First-principles data

According to HSE, In2S2Se (Immm) has a lowest Γ-point phonon frequency excluding acoustic modes (imaginary reported as negative) of -43.33 cm⁻¹. At the r²SCAN+rVV10 level, CaI2·2H2O (C2/m) shows a constant-volume specific heat (Cv, 298 K) of 0.470 J g⁻¹ K⁻¹. At the r²SCAN level, cubic KY3F10 (remark: without LO-TO splitting) shows a highest phonon wavenumber at q = 0 (without LO–TO splitting) of 500 cm⁻¹. At the r²SCAN+rVV10 level, P-3m1 SrMg2N2(10-11) on P63mc CdS(11-20) shows a W_sep of 0.65 J/m2, a shortest nearest-neighbour distance across the interface of 2.18 Å and an interface dipole (ID) of -1.63 eV. At the r²SCAN+rVV10 level, K2CrP2S7 (C2/m) shows an energy above the convex hull of 0.0 meV/atom, an E_coh of 3.75 eV per atom and a theoretical density of 2.38 g/cm^3. At the HSE level, a (100)-oriented film of TiTaSi (ca. 11 Å thick, in the ordered crystal's own setting, outermost Ti sites occupied by Zr) shows an electronic DOS in a window of about ±0.2 eV centered on the Fermi energy of 0.546 states/eV per atom. At the r²SCAN level, Rh2In2Sn (P4/mbm) shows an ε1 at 633 nm of -1.9 and an ε2 at 633 nm of 19. According to r²SCAN+rVV10, kingite (Al3(PO4)2F3·7H2O) has a formation enthalpy of -1.99 eV per atom. At the r²SCAN level, ordered Sr0.2Ca0.8O (C2/m) shows a shear modulus μ of 75 GPa and a Young's modulus of 184 GPa. According to r²SCAN+rVV10, Sr3Bi2O (Cmcm) has a formation enthalpy of -1.66 eV per atom. At the HSE12s level, a neutral Fe interstitial in Ti3Fe (Cmcm) (24-atom cell) shows an electronic DOS in a window of about ±0.4 eV centered on the Fermi energy of 0.714 states/eV per atom. At the r²SCAN+rVV10 and r²SCAN level, tellurite (TeO2) shows a Raman shift Δν̃ of the most intense peak of 656 cm⁻¹, a percentage share of the strongest Raman line in the spectrum's area of 23, an absolute Raman efficiency of the dominant peak of 1100 ×10⁻⁹ per cm per sr, a differential Raman cross section per unit volume summed over all lines of 4900 ×10⁻⁹ per cm per sr and a mean optical dielectric constant of 4.83. In the lab, TeO2 (alpha, tetragonal paratellurite, P41212) shows an electronic permittivity of 5.38 (single crystal, along c, 300 K, FT-IR reflectance).